Experimental results

## SrTl2 (P63/mmc, Z = 2, powder, diffraction)
Measured results
unit cell volume: 183.2 Å³

## SiO2 (high tridymite, P63/mmc, 12 atoms per cell, high-temperature form)
Measured results
unit cell volume: 182.9 Å³

## Cr2O3 (corundum, R-3c, hexagonal axes, Z = 6)
Measured results
unit cell volume: 288.7 Å³

## SnTe (Fm-3m, 8 atoms per cell, powder X-ray diffraction)
Measured results
unit cell volume: 251.6 Å³

## DyPdTl (Fe2P type, P-62m, 9 atoms per cell)
Measured results
unit cell volume: 192.5 Å³

## KPt2S3 (R-3m, hexagonal axes, Z = 6, diffraction)
Measured results
unit cell volume: 814.5 Å³

## NaAl11O17 (β-Al2O3, P63/mmc, 58 atoms per cell)
Measured results
unit cell volume: 609.7 Å³

## YZnPd2 (P63/mmc, 8 atoms per cell, X-ray diffraction)
Measured results
unit cell volume: 147.6 Å³